First-principles data

Al2 In1 N5 Sc2 (C2/m), -1% isotropic strain within the (001) plane | PBEsol | low-frequency dielectric constant 36.1
Cu1 Gd2 Rb1 S4 (Cmcm) | r2SCAN and PBEsol | low-frequency dielectric constant 14.7
15R-ZnS, under uniaxial strain of +3.6% in the [11-20] direction, other dimensions fixed | PBEsol | low-frequency dielectric constant 9.3 [measured: unstrained ZnS (β, F-43m): static permittivity = 8.3]
β-Li₃Sb | r2SCAN | low-frequency dielectric constant 21.8
Mg2 O8 Pt3 (R-3m) | r2SCAN | low-frequency dielectric constant 9.4
O9 Pb1 Si4 (C2) | r2SCAN | low-frequency dielectric constant 12.4
Al1 In1 P2 (R3m) | r2SCAN | low-frequency dielectric constant 10.8
As2 Be1 K3 Rb1 (R3m) | PBEsol (remark: doubtful) | low-frequency dielectric constant 8.6
Ge1 S1 (P2₁/m) | r2SCAN and r2SCAN+rVV10 | low-frequency dielectric constant 24.2 [measured: Ge1 S1 (Pnma): static permittivity = 25.1 (along c)]
Br3 Mn1 Rb1 (P6₃/mmc) | r2SCAN+U+rVV10 and HSE06 | low-frequency dielectric constant 9.6